Computed values

* rhombohedral Bi2Se3 [R-3m]: vdW-DF-cx second-order elastic constant C33 42.5 GPa, second-order elastic constant C44 27.1 GPa, second-order elastic constant C66 30.8 GPa
* Ca2Fe2O5 [Pnma]: HSEsol second-order elastic constant C33 242 GPa, second-order elastic constant C44 73.2 GPa, second-order elastic constant C66 69.7 GPa
* Ga2 In2 N1 Sb3 [P3m1]: DFT (PBEsol) second-order elastic constant C33 113.3 GPa, second-order elastic constant C44 20.86 GPa, ν_H 0.312, empirical-model Hv 3.565 GPa, aggregate compressional wave velocity V_P 3.828 km s⁻¹, S-wave velocity of the polycrystalline material 2.002 km s⁻¹
* rock-salt VN [Fm-3m]: DFT (PBEsol) second-order elastic constant C33 683 GPa, second-order elastic constant C44 131 GPa, second-order elastic constant C66 131 GPa; vs experiment: VN (cubic, Fm-3m): C44 = 138 GPa (epitaxial single-crystal film on MgO(001), 1.2 um thick, SAW velocity directional variation)
* Cs2 O12 Te1 W3 [P6_3]: AM05 second-order elastic constant C33 36.7 GPa, second-order elastic constant C44 12.2 GPa, second-order elastic constant C66 45.8 GPa
* TiTaAlN [P-6m2]: DFT (PBEsol) second-order elastic constant C33 341.1 GPa, second-order elastic constant C44 142.8 GPa, ν_H 0.245, aggregate compressional wave velocity V_P 6.424 km s⁻¹, S-wave velocity of the polycrystalline material 3.735 km s⁻¹, elastic Debye temperature θ_D 521.1 K
* chalcopyrite AgGaS2: rVV10 second-order elastic constant C33 72.1 GPa, second-order elastic constant C44 21.7 GPa, second-order elastic constant C66 30.0 GPa; vs experiment: C33 = 75.8 GPa (tetragonal, single crystal, 298 K), C44 = 24.1 GPa (tetragonal, single crystal, 298 K), C66 = 30.8 GPa (chalcopyrite, Brillouin scattering)
* ErPdBi [F-43m]: PBE+D3 second-order elastic constant C33 142 GPa, second-order elastic constant C44 43.9 GPa, second-order elastic constant C66 43.9 GPa
* Mg5LaAg4 [P4/mmm]: DFT (PBEsol) second-order elastic constant C33 81.35 GPa, second-order elastic constant C44 46.27 GPa, ν_H 0.289, aggregate compressional wave velocity V_P 4.101 km s⁻¹, S-wave velocity of the polycrystalline material 2.233 km s⁻¹, elastic Debye temperature θ_D 273.9 K
* As1 La1 Pd1 [I4_1md]: DFT (PBEsol) second-order elastic constant C33 191.7 GPa, second-order elastic constant C44 31.60 GPa, ν_H 0.343, aggregate compressional wave velocity V_P 4.384 km s⁻¹, S-wave velocity of the polycrystalline material 2.145 km s⁻¹, elastic Debye temperature θ_D 255.9 K
* Ti3ZnC [P63/mmc]: DFT (PBEsol) second-order elastic constant C33 183.8 GPa, second-order elastic constant C44 76.88 GPa, ν_H 0.239, aggregate compressional wave velocity V_P 6.730 km s⁻¹, S-wave velocity of the polycrystalline material 3.942 km s⁻¹, elastic Debye temperature θ_D 544.5 K
* scheelite-type HfGeO4: r²SCAN+rVV10 second-order elastic constant C33 355 GPa, second-order elastic constant C44 87.2 GPa, second-order elastic constant C66 113 GPa
* Cr1 N1 W1 [P4/nmm]: DFT (PBEsol) second-order elastic constant C33 579.8 GPa, second-order elastic constant C44 119.1 GPa, ν_H 0.298, aggregate compressional wave velocity V_P 6.527 km s⁻¹, S-wave velocity of the polycrystalline material 3.502 km s⁻¹, elastic Debye temperature θ_D 532.4 K
* WS2O [P6/mmm]: DFT-LDA second-order elastic constant C33 447.5 GPa, second-order elastic constant C44 32.77 GPa, max. Γ phonon freq. (computed cell) 668.8 cm⁻¹, ν_H 0.251, aggregate compressional wave velocity V_P 6.340 km s⁻¹, S-wave velocity of the polycrystalline material 3.654 km s⁻¹
* Ca1 Co1 Ir1 Si2 [I-4m2]: HSE06 hybrid DFT second-order elastic constant C33 209.5 GPa, second-order elastic constant C44 90.29 GPa, ν_H 0.213, aggregate compressional wave velocity V_P 6.001 km s⁻¹, S-wave velocity of the polycrystalline material 3.624 km s⁻¹, elastic Debye temperature θ_D 476.1 K
* N2 O6 Sr1 [Pa-3]: r²SCAN+D3 second-order elastic constant C33 51.1 GPa, second-order elastic constant C44 20.8 GPa, second-order elastic constant C66 20.8 GPa; vs experiment: C44 = 14.6 GPa (single crystal, 293 K, ultrasonic)
* Hg1 Pd1 Sc4 [P4/mmm]: DFT (PBEsol) second-order elastic constant C33 101.7 GPa, second-order elastic constant C44 52.89 GPa, ν_H 0.308, aggregate compressional wave velocity V_P 4.409 km s⁻¹, S-wave velocity of the polycrystalline material 2.324 km s⁻¹, elastic Debye temperature θ_D 280.9 K
* half-Heusler HfNiSn [F-43m]: vdW-DF-cx second-order elastic constant C33 263 GPa, second-order elastic constant C44 77.9 GPa, second-order elastic constant C66 77.9 GPa
* ordered Hf0.5Zr0.5Si0.5Ge0.5O4 [I-4m2]: vdW-DF3-opt2 second-order elastic constant C33 448.0 GPa, second-order elastic constant C44 93.42 GPa, max. Γ phonon freq. (computed cell) 953.3 cm⁻¹, ν_H 0.306, aggregate compressional wave velocity V_P 7.480 km s⁻¹, S-wave velocity of the polycrystalline material 3.952 km s⁻¹
* Al2 Co2 Si1 [P-3m1]: HSE06 hybrid DFT second-order elastic constant C33 318.8 GPa, second-order elastic constant C44 118.3 GPa, ν_H 0.258, aggregate compressional wave velocity V_P 7.745 km s⁻¹, S-wave velocity of the polycrystalline material 4.424 km s⁻¹, elastic Debye temperature θ_D 630.8 K
* Br1 Cs1 F6 [R-3m]: r2SCAN meta-GGA second-order elastic constant C33 35.94 GPa, second-order elastic constant C44 1.52 GPa, ν_H 0.352, aggregate compressional wave velocity V_P 2.584 km s⁻¹, S-wave velocity of the polycrystalline material 1.234 km s⁻¹, elastic Debye temperature θ_D 156.7 K
* TiMoN [P4/nmm]: HSE06 hybrid DFT second-order elastic constant C33 516.7 GPa, second-order elastic constant C44 125.0 GPa, ν_H 0.269, aggregate compressional wave velocity V_P 7.955 km s⁻¹, S-wave velocity of the polycrystalline material 4.475 km s⁻¹, elastic Debye temperature θ_D 655.2 K
* Hf4 In1 Mg1 N2 [P-6m2]: DFT (PBEsol) second-order elastic constant C33 211.7 GPa, second-order elastic constant C44 82.13 GPa, ν_H 0.242, aggregate compressional wave velocity V_P 4.751 km s⁻¹, S-wave velocity of the polycrystalline material 2.773 km s⁻¹, elastic Debye temperature θ_D 358.4 K
* ScAlN2 [P3m1]: DFT (PBEsol) second-order elastic constant C33 171.7 GPa, second-order elastic constant C44 73.79 GPa, ν_H 0.331, aggregate compressional wave velocity V_P 8.489 km s⁻¹, S-wave velocity of the polycrystalline material 4.269 km s⁻¹, elastic Debye temperature θ_D 618.6 K
* rock-salt YbSe [Fm-3m]: vdW-DF3-opt2 second-order elastic constant C33 155 GPa, second-order elastic constant C44 29.6 GPa, second-order elastic constant C66 29.6 GPa
* B1 C1 Cs1 [P6_3/mmc]: DFT (PBEsol) second-order elastic constant C33 205.0 GPa, second-order elastic constant C44 45.42 GPa, ν_H 0.201, aggregate compressional wave velocity V_P 6.186 km s⁻¹, S-wave velocity of the polycrystalline material 3.784 km s⁻¹, elastic Debye temperature θ_D 509.2 K
* Co1 Hf1 In5 [P4/mmm]: r2SCAN meta-GGA second-order elastic constant C33 145.7 GPa, second-order elastic constant C44 30.93 GPa, ν_H 0.321, aggregate compressional wave velocity V_P 3.898 km s⁻¹, S-wave velocity of the polycrystalline material 2.000 km s⁻¹, elastic Debye temperature θ_D 242.9 K
* Au3 Ca2 Sr1 [P4/mmm]: DFT (PBEsol) second-order elastic constant C33 77.05 GPa, second-order elastic constant C44 25.63 GPa, orientationally averaged unscreened plasma frequency 5.789 eV, Drude ħω_p (ab-plane component) 5.994 eV, bare c-axis plasma frequency ω_p,c 5.356 eV, ρ_0λ averaged over transport directions 10.65 10⁻¹⁶ Ω m²
* Cu1 F6 Ta1 [P4_2/mcm]: DFT (PBEsol) second-order elastic constant C33 65.84 GPa, second-order elastic constant C44 4.49 GPa, ν_H 0.425, aggregate compressional wave velocity V_P 3.192 km s⁻¹, S-wave velocity of the polycrystalline material 1.154 km s⁻¹, elastic Debye temperature θ_D 167.7 K
* C4 Hf1 Si1 Ta2 [P3m1]: DFT (PBEsol) second-order elastic constant C33 251.8 GPa, second-order elastic constant C44 50.00 GPa, ν_H 0.351, aggregate compressional wave velocity V_P 5.376 km s⁻¹, S-wave velocity of the polycrystalline material 2.574 km s⁻¹, elastic Debye temperature θ_D 363.4 K
* L12-ordered CoPt3: PBE+D3 second-order elastic constant C33 352 GPa, second-order elastic constant C44 132 GPa, second-order elastic constant C66 132 GPa; vs experiment: C44 = 102 GPa (L12 ordered (Cu3Au type), single crystal, 300 K, inelastic neutron scattering)
* Au2 Ba1 Si2 [I4/mmm]: optPBE-vdW second-order elastic constant C33 119.8 GPa, second-order elastic constant C44 48.14 GPa, ν_H 0.300, aggregate compressional wave velocity V_P 3.675 km s⁻¹, S-wave velocity of the polycrystalline material 1.966 km s⁻¹, elastic Debye temperature θ_D 233.3 K